Computed values

At the r2SCAN meta-GGA level, NiMn2P (I-4, #82) shows a Mn 3d electron count per atom (filled states) of 5.6, an occupied Mn 3d band center relative to the Fermi level of -3.03 eV, a Ni 3d electron count per atom (filled states) of 8.9, an occupied Ni 3d band center relative to the Fermi level of -2.47 eV, a P 3p electron count per atom (filled states) of 4.1 and an occupied P 3p band center relative to the Fermi level of -5.34 eV.
At the r²SCAN+rVV10 level, a (11-20)-oriented surface of GaInAsP (R3m, #160) (terminated by GaInAsP over GaInAsP) shows an average surface stress (f_xx + f_yy)/2 (positive in tension) of 0.9 N/m.
According to DFT (PBEsol), AlGaCo4U4 (P4/m, #83) has an average volume per atom of 16.3 A^3/atom.
At the r²SCAN+rVV10 level, C8H3BrS3 (P21/c, #14) shows an avg. Bader vol. (C) of 10.6 Å3, an avg. Bader vol. (H) of 6.1 Å3, an avg. Bader vol. (S) of 25.1 Å3 and an avg. Bader vol. (Br) of 35.8 Å3.
According to r2SCAN meta-GGA, Ga4Pt2MgY (Amm2, #38) has an avg. Bader vol. (Y) of 14.8 Å3, an avg. Bader vol. (Mg) of 6.6 Å3, an avg. Bader vol. (Pt) of 25.9 Å3 and an avg. Bader vol. (Ga) of 17.2 Å3.
According to r²SCAN+SOC, p-type transport in Sc2(SO4)3 (scandium sulfate) (R-3c, #167) has a Seebeck coefficient (1e+18 cm⁻³ doping, 900 K) of 810 μV K⁻¹, a Seebeck coefficient (1e+19 cm⁻³ doping, 900 K) of 611 μV K⁻¹, a Seebeck coefficient (1e+20 cm⁻³ doping, 900 K) of 414 μV K⁻¹ and a Seebeck coefficient (1e+21 cm⁻³ doping, 900 K) of 222 μV K⁻¹.
At the r2SCAN meta-GGA level, CsAs3O8 (C2/c, #15) (at T = 300 K) shows a grain-interior phonon thermal conductivity parallel to a at 100 nm grain size of 2.0 W m-1 K-1, a b-axis κ_ph within one 100 nm crystallite of 1.9 W m-1 K-1 and a lattice thermal conductivity along the c axis within a single 100 nm grain of 3.0 W m-1 K-1.
According to PET-OMat-S (machine-learned potential), AlCuMg2S4 (I-42m, #121) (remark: without LO-TO splitting) has a highest phonon wavenumber at q = 0 (without LO–TO splitting) of 411 cm-1.
At the r2SCAN meta-GGA level, Sn2GaPd4Sr (R-3m, #166) shows a bare conduction-electron plasma energy E_p of 5.50 eV, a minimum Drude plasma frequency over polarization directions of 3.32 eV, a ħω of the lowest plasmon of 11.94 eV, a plasmonic figure of merit −ε′/ε″ at 633 nm of 0.50, a total solar absorptance of an opaque surface of 36 % and a visible light transmission (VLT) through a 10 nm film of 38 %.
According to HSEsol, AlCdSiN3 (P21, #4) (+1.5% equibiaxial strain in (100)) has an average volume per atom of 11.3 A^3/atom.
According to G0W0+BSE, C2N2 (cyanogen) (Pbca, #61) (-1% equibiaxial strain in (001)) has a binding energy E_b of the lowest-energy direct exciton of 3.999 eV, a lowest dipole-allowed exciton energy of 6.400 eV and an index of refraction at 589 nm (excitons included) of 1.539. In the lab, C2N2 (Pbca) shows a refractive index of 1.462 (film, at 670 nm, 100 K, two-laser interferometry).
According to DFT (PBEsol), HgCd2S2Te (Imm2, #44) (+3% equibiaxial strain in (010)) has a lowest optical-branch frequency at the BZ center (negative for an imaginary mode) of 29.51 cm-1.
According to rMGGAC, PtCr2WC (P4/mmm, #123) (+1% equibiaxial strain in (001), other strain components zero) has a calculated band gap of 0.00 eV.
According to r2SCAN meta-GGA, HfCa3O5 (Pmma, #51) (ISPIN = 1) has a density of 4.72 g/cm^3 and an atomisation energy per atom of 6.37 eV/atom.
At the r2SCAN meta-GGA level, YCo2Al10 (Cmcm) shows a D(E_F) of 0.32 per eV per atom.
According to r2SCAN meta-GGA, Zn2BaAs2 (P-3m1, #164) (at T = 300 K) has an ω at 50% κ_ph accumulation of 43 cm-1 and an ω at 90% κ_ph accumulation of 96 cm-1.
According to DFT (PBEsol), Sn2CuBa (Cmcm, #63) has a G of 30 GPa and an elastic modulus (E) of 77 GPa.
According to r2SCAN meta-GGA, Pd2Tl2O7 (Fd-3m, #227) has a calculated smallest direct gap of 1.54 eV.
At the r²SCAN+rVV10 level, a tetragonal MnIr (110)/trigonal La2O3 (01-11) stack shows a shortest interatomic distance across the interface of 1.89 angstrom and an interfacial dipole energy of 1.78 eV.
At the r²SCAN+U level, CaLaFeWO6 (P1) shows an avg. Bader vol. (Ca) of 11.7 Å3, an avg. Bader vol. (La) of 17.5 Å3, an avg. Bader vol. (Fe) of 9.3 Å3, an avg. Bader vol. (W) of 9.5 Å3 and an avg. Bader vol. (O) of 12.8 Å3.
At the DFT (PBEsol) level, Al3VZr2 (R-3m, #166) (+2.4% [0001] uniaxial strain, lateral dimensions fixed) shows a density of electronic states g(E) within roughly 0.2 eV on either side of the Fermi level of 0.990 states/eV per atom, a DOS spin polarization near E_F of -3.70 %, a largest on-site spin moment of 0.347 μ_B, a strain energy E_s of 7.016 meV per atom and a stress along the uniaxial loading direction (positive for tension) of 5.423 GPa.
At the r2SCAN meta-GGA level, BeLiP (P4/nmm, #129) shows an average volume per atom of 13.0 A^3/atom. In experiments on it, the volume is 13.15 Å³/atom (diffraction).
According to a dielectric-dependent hybrid+SOC, β-Al0.75Ga1.25O3/β-Al1.25In0.25Ga0.5O3 on β-Al0.75Ga1.25O3(−201) has a conduction band offset (second layer relative to the first layer) of 0.154 eV, a calculated E_g(first layer) of 5.946 eV and a calculated E_g(second layer) of 6.052 eV.
According to r2SCAN meta-GGA, CrTe3 (chromium tritelluride) (P21/c, #14) has a density of 5.87 g/cm^3, a decomposition energy (negative if stable) of -4 meV per atom and an atomisation energy per atom of 2.87 eV/atom.